Simulation summary

PBEsol run on MgVFe4Si2 (P4/mmm) finished: formation energy per atom = -0.41 eV/atom
r2SCAN+rVV10 run on Li3AgTe4 (Pnma) finished: theoretical Kane parameter E_p for the transition across the lowest direct bandgap = 0.34 eV
r2SCAN+rVV10 run on BiHgSbS4 (Cm) finished: formation energy per atom = -0.30 eV/atom
PET-OMAD-S (machine-learned potential) run on Ga2PBi (I-42d) finished: bulk modulus B = 55 GPa
HSE06 run on CsBrO3 (R3m) finished: optical permittivity ε_opt = 2.50, lowest Γ-point optical vibrational wavenumber = 59 1/cm, wavenumber of the highest vibrational mode at the Brillouin zone center with TO–LO splitting = 874 1/cm
PBEsol run on Li7Mg2Ga7O16 (P2/m) finished: cell volume per atom = 8.9 Å³ per atom
r2SCAN run on Ba3Ga2TiO8 (Pc) finished: net magnetic moment μ = 0.00 μ_B/atom
r2SCAN+rVV10 run on delafossite SmCuO2 finished: cell volume per atom = 16.4 Å³ per atom; vs measured: volume 16.51 Å³/atom (diffraction)
PBEsol run on B2 TiRu (Pm-3m) finished: cell volume per atom = 14.1 Å³ per atom; vs measured: volume 14.42 Å³/atom (diffraction)
PET-MAD-S 1.6 (machine-learned potential) run on AgCu2Al (P-3m1) finished: bulk modulus B = 113 GPa
PBEsol on HSE06 bands + spin-orbit coupling run on sphalerite-type cadmium(II) selenide finished: electron mobility averaged over all directions at 300 K = 751.3 cm² V⁻¹ s⁻¹, electron mobility μ_n (avg. in strained plane, T = 300 K) = 751.3 cm² V⁻¹ s⁻¹, out-of-plane electron mobility at 300 K under in-plane strain = 751.3 cm² V⁻¹ s⁻¹, hole mobility μ_h at 300 K (averaged over directions) = 50.31 cm² V⁻¹ s⁻¹, average hole drift mobility in the plane of strain at 300 K = 50.31 cm² V⁻¹ s⁻¹, hole mobility μ_⊥ at 300 K (perpendicular to the strain plane) = 50.31 cm² V⁻¹ s⁻¹; vs measured: electron mobility 500 cm²/(V s) (β, single crystal, 300 K, largest measured, nearly pure), hole mobility 10 cm²/(V s) (zincblende, intrinsic)
r2SCAN+rVV10 run on Fr2CsScCl6 (P2_1/c) finished: net magnetic moment μ = 0.00 μ_B/atom
r2SCAN+rVV10 run on AuVCl6 (P-1) finished: largest site-resolved magnetic moment = 1.03 Bohr magnetons, magnetization = 0.00 T, magnetic energy difference ΔE = E_other − E_FM (lowest-energy other order) = -300 meV per magnetic atom
HSE06 run on K3Au3P2 (R-3m) finished: theoretical band gap = 1.71 eV
PBE run on MnRhTe (F-43m) finished: theoretical band gap = 0.00 eV
r2SCAN run on CaLaAl2 (Amm2) finished: ρ = 3.68 g cm⁻³, energy above the lowest-energy combination of other phases = 60 meV/atom, cohesive energy (E_coh) = 3.65 eV/atom, density of states at the Fermi energy = 0.82 per eV per atom
r2SCAN run on K2NaScF6 (I4/m) finished: cell volume per atom = 14.9 Å³ per atom; vs measured: K2NaScF6 (Fm-3m): volume 15.20 Å³/atom (diffraction)
r2SCAN run on ordered Rb0.75Na0.25Ge (P-4m2) finished: net magnetic moment μ = 0.00 μ_B/atom
r2SCAN+U+rVV10 run on FrRaCrF5 (I4/mmm) finished: theoretical direct gap E_g^dir = 2.16 eV
r2SCAN run on Rb2PdF6 (Fm-3m) finished: ρ = 4.17 g cm⁻³, cohesive energy (E_coh) = 3.55 eV/atom
LDA run on FeI2, sheet, two layers, parallel, I over Fe finished: electronic density of states near the Fermi level (within about 0.2 eV) = 1.296 states/eV per atom, spin polarization P close to the Fermi level = -95.01 %, maximum site-projected spin moment = 3.377 Bohr magnetons
r2SCAN+rVV10 run on CsAuSe3 (C2/c) finished: gravimetric O2 uptake in the first step = 5.6 %
HSE06 run on CeThO4 (P4/mmm) finished: theoretical band gap = 3.25 eV
PBEsol+DMFT at 600 K with U = 5.7 eV, paramagnetic run on Pr2Ti2O3Se2 (I4/mmm), u: 5.7, double counting: following, kelvin: 600 (remark: 4f levels left out; 4f moments left out) finished: paramagnetic DMFT band gap = 0.0 eV, m*/m_band (DMFT) = 2.1, Sommerfeld parameter γ per f.u. in dynamical mean-field theory (DMFT) = 21.5 mJ/(mol K²), maximum single-axis long-lived local moment of the paramagnetic phase from DMFT = 0.8 Bohr magnetons, highest DMFT-calculated instantaneous local moment along the quantization axis = 1.66 Bohr magnetons